When ZrTe2 (R-3m, rhombohedral) is calculated with r2SCAN+rVV10, the C11 is 70.7 GPa, the C12 is 15.1 GPa, the C13 is 8.9 GPa, the C33 is 34.6 GPa, the C44 is 4.5 GPa and the C14 is -0.7 GPa.
We ran DFT (r2SCAN) on Ca4MnTa3N8 (R-3m, rhombohedral) and found that its formation energy from the elements is -1.3 eV atom⁻¹.
We ran r2SCAN+rVV10 on a-Zr–Ti–Bi–O (22.1 at.% Zr, 7.5 at.% Ti, 4.4 at.% Bi and 65.9 at.% O) (remark: a learned potential made the glass) and found that its mean Born effective charge of bismuth is 4.50 e, its mean Born effective charge of oxygen is -2.64 e, its mean Born effective charge of titanium is 4.80 e and its mean Born effective charge of zirconium is 5.32 e.
Experimentally, PdSbTe (cobaltite type) has a band gap of 0 eV (a metal, no gap). We ran hybrid DFT (HSE06) on PdSbTe (P213) and found that its calculated bandgap energy is 0.0 eV.
We ran r2SCAN+rVV10 on Y4SbTe2S (P2/m, monoclinic) and found that its DOS(EF) is 0.41 per eV per atom.
When Cs2CdSiO4 (Pca21, orthorhombic) is calculated with r2SCAN+rVV10, the formation energy from the elements is -2.2 eV atom⁻¹.
As measured, unstrained TiIr (P4/mmm) has a volume of 14.74 Å³/atom (diffraction). When TiIr (Cmmm, orthorhombic) (biaxially strained by +0.75% in the (001) plane) is calculated with DFT (PBEsol), the V/N is 15 A^3/atom.
We ran DFT (PBEsol) on Ta3Nb3GaPt (R-3) (2 + 2 superlattice) and found that its average DOS within approximately ±0.4 eV of the Fermi level is 1.096 states/eV per atom.
When the GaN/Ga0.125Al0.875N heterojunction, (0001) orientation, at the in-plane lattice constant of GaN is calculated with HSE06 + SOC (remark: this method failed a lab check: barrier for holes), the valence band offset (GaN relative to Ga0.125Al0.875N) is 0.466 eV.
Measurements on Ni2Si (Pnma) find a thermal conductivity of 25 W/(m K) (298 K). We ran DFT (r2SCAN) on orthorhombic Ni2Si (at T = 300 K) (remark: metallic, and in good metals electrons carry most of the heat; the lattice part leaves out scattering by electrons, so may be too high) and found that its Wiedemann–Franz electronic thermal conductivity at 300 K is 40 W/(m K), its phonon thermal conductivity (κph) is 4.6 W/(m K), its lattice thermal conductivity κ_pure of isotopically pure material is 4.7 W/(m K), its polycrystalline lattice thermal conductivity (100 nm grain size) is 3.7 W/(m K), its phononic thermal diffusivity is 1.3 mm²/s, its isochoric heat capacity per unit volume is 3.44 MJ/(m³ K) and its specific-heat-weighted anharmonic phonon linewidth in percent of frequency is 2.3.
We ran r2SCAN+rVV10 on GdFeO3-type BaZrS3 and found that its C44 is 36.5 GPa, its C55 is 45.0 GPa and its C66 is 38.9 GPa.
We ran DFT (r2SCAN) on hexagonal Mn5Si3 (P63/mcm) (at 600 K) and found that its third-order anharmonic force in classically sampled thermal configurations as a percent of the harmonic force is 20, its four-phonon scattering as a percentage of all scattering of heat-carrying phonons is 13 and its Wigner coherence term as a percentage of total κL is 10.
We ran DFT (r2SCAN) on CsHgBeF6 (C2, monoclinic) and found that its formation energy from the elements is -2.4 eV atom⁻¹.
When Sr3Y2UP6 (C2/m, monoclinic) is calculated with r2SCAN+rVV10, the calculated bandgap energy is 0.8 eV.
We ran hybrid DFT (HSE06) on the As 3d5/2 core level of Ta5As4 (I4/m, tetragonal) and found that its binding energy below the Fermi energy is 40.46 eV.
When weberite-type Ag2NiCrF7 (Imma) (at 300 K) is calculated with r2SCAN+U, the phonon thermal conductivity (κph) is 1.3 W/(m K), the lattice thermal conductivity κ_pure of isotopically pure material is 1.3 W/(m K), the polycrystalline lattice thermal conductivity (100 nm grain size) is 1.2 W/(m K), the phononic thermal diffusivity is 0.46 mm²/s, the isochoric heat capacity per unit volume is 2.74 MJ/(m³ K) and the specific-heat-weighted anharmonic phonon linewidth in percent of frequency is 7.2.
When In2AlN3 (P3m1, trigonal) (pressurized to 15 GPa) is calculated with PBEsol+D3(BJ), the calculated minimum direct band gap is 0.500 eV.
When Ga3CrTe6 (P21/m, monoclinic) is calculated with HSE06+D3, the magnetic moment per atom is 0.3 Bohr magnetons per atom.
We ran DFT (r2SCAN) on Mn2Rh9Pd (P4/mmm) and found that its ρλ along the worst axis is 15.0 ×10⁻¹⁶ Ω m².
We ran DFT (r2SCAN) on YRhO3 (Pnma, orthorhombic) (at T = 600 K) and found that its third-order anharmonic force in classically sampled thermal configurations as a percent of the harmonic force is 21, its four-phonon scattering as a percentage of all scattering of heat-carrying phonons is 30 and its Wigner coherence term as a percentage of total κL is 24.
When PdAg6Au5 (Immm, orthorhombic) is calculated with DFT (r2SCAN), the closest Pd–Au contact distance is 2.85 Å, the nearest-neighbour Ag–Ag distance is 2.86 Å and the nearest-neighbour Au–Au distance is 2.87 Å.
When Ba5Ga4Te4S7 (Imm2, orthorhombic) is calculated with r2SCAN+rVV10, the V/N is 29 A^3/atom.
We ran HSE06 + SOC on holes in Y2Te4O11 (C2/c, monoclinic) and found that its maximum power factor divided by relaxation time at 300 K is 8.4 ×10¹⁰ W/(m K² s), its maximum power factor divided by relaxation time at 600 K is 11 ×10¹⁰ W/(m K² s) and its maximum power factor divided by relaxation time at 900 K is 13 ×10¹⁰ W/(m K² s).
When LaMgCuGa2 (I-4m2, tetragonal) is calculated with DFT (r2SCAN), the formation energy from the elements is -0.5 eV atom⁻¹.
We ran r2SCAN with HSE06 band edges on the point defect Va_Nd in BaNdGaO4 (P212121, orthorhombic) and found that its number of unpaired electrons outside 4f shells in charge state -3 is 0.00.
When the CaAu4Cd2 (1 0 0) surface (I4/mmm, tetragonal) (t_film = 3.5 Å) is calculated with DFT (PBEsol) (remark: doubtful), the average DOS within approximately ±0.2 eV of the Fermi level is 0.501 states/eV per atom.
When holes in CaPdF4 (I4/mcm) is calculated with HSE06 + SOC (remark: The holes are so heavy that they may hop rather than move in bands, which the calculation assumes), the maximum power factor divided by relaxation time at 300 K is 8.3 ×10¹⁰ W/(m K² s), the maximum power factor divided by relaxation time at 600 K is 6.0 ×10¹⁰ W/(m K² s) and the maximum power factor divided by relaxation time at 900 K is 4.4 ×10¹⁰ W/(m K² s).
When RbCoUN3 (P21/m) is calculated with DFT (r2SCAN), the size of the spin moment per cobalt atom with spin-orbit interaction included is 1.62 μB.
We ran r2SCAN+U on AgCuFeCrO4 (P2/m, monoclinic) and found that its calculated bandgap energy is 1.0 eV.
When PbCdTeSe (R3m, rhombohedral) is calculated with HSE06+D3, the magnetic moment per atom is 0.0 Bohr magnetons per atom.
When Sc2AgCu (Cmcm, orthorhombic) is calculated with DFT (PBEsol), the V/N is 18 A^3/atom.
We ran r2SCAN + SOC on holes in SiTe (Cmc21, orthorhombic) (remark: The undoped crystal's own electrons and holes change the coefficient by 10 μV/K or more up to 10¹⁸ per cm³ at 600 K and up to 10¹⁹ at 900 K, and the second set's often at heavier doping and lower temperature too. Those values, of which some even have their sign reversed, hang on the gap, and on giving electrons and holes the same relaxation time. r2SCAN usually makes a gap too narrow. HSE06 gives these bands a gap of 0.91 eV) and found that its maximum power factor divided by relaxation time at 300 K is 22 ×10¹⁰ W/(m K² s), its maximum power factor divided by relaxation time at 600 K is 49 ×10¹⁰ W/(m K² s) and its maximum power factor divided by relaxation time at 900 K is 70 ×10¹⁰ W/(m K² s).